r2SCAN meta-GGA gives Co₃FeTi₄ in P4/mmm, tetragonal a log moment slope with log volume of 2.62 and a hydrostatic bulk modulus of 154 GPa.
r2SCAN+U predicts that Cs₂F₆MoTl in Fm3̄m, cubic has a field gradient Vzz (Cs) of 0.00 ×10²¹ V/m², a field gradient Vzz (Tl) of 0.00 ×10²¹ V/m², a field gradient Vzz (Mo) of 0.00 ×10²¹ V/m², a field gradient Vzz (F) of 7.07 ×10²¹ V/m² and a field gradient's asymmetry (F) of 0.00.
r2SCAN meta-GGA predicts that MnO₈PaPu₂ in P1̄, triclinic has a net moment of 1.0 μB per atom.
a hybrid's calculation of manganese's light (HSE06 ΔSCF on r2SCAN+U's structure, scaled to measurement) gives CaF₆Mg₂ in C2/m, monoclinic an energy of Mn²⁺'s emission of 2.076 eV.
r2SCAN meta-GGA gives the Li₅S₄Y (001) surface in Immm, orthorhombic a surface energy of 0.4 J/m².
r2SCAN+U+rVV10 shifted to the HSE06 gap predicts that RbCaTiCl6 in C2/c has an onset of direct absorption at 1 per μm of 2.94 eV, a theoretical onset above band gap of 0.13 eV, an onset of direct absorption at 10 per μm of 4.84 eV, a direct absorption at 589 nm of 0.00 per μm and an efficiency of an ideal solar cell 0.5 μm thick by direct absorption of 1.1 %.
r2SCAN meta-GGA gives CuSb₃Ti₂ in P4̄m2, tetragonal a quadrupole coupling size (Cu) of 10.2 MHz and a highest NQR line (Cu) of 5.11 MHz.
r2SCAN meta-GGA predicts that AlNSc₂Ti in P4/mmm, tetragonal has a mean interband ε2 from 800 to 2500 nm of 14.
r2SCAN meta-GGA gives TiFeNiSn in F-43m an energy of formation of -0.3 eV per atom.
SG4 gives neutral V(Au) (site 4 of 7) in Au₁₄CuIn in Amm2, orthorhombic (32-atom supercell, referenced to the pure elements) a defect formation energy of 0.6 eV.
r2SCAN meta-GGA predicts that thortveitite-type As₂Mg₂O₇ has a mean Bader basin volume (Mg) of 5.0 Å³, a mean Bader basin volume (As) of 7.0 Å³ and a mean Bader basin volume (O) of 15.2 Å³.
r2SCAN+U predicts that AgCuFeO4 in C2/m has a nearest neighbours (Cu–O) of 1.87 Å, a nearest neighbours (Fe–O) of 1.87 Å and a nearest neighbours (Ag–O) of 2.17 Å.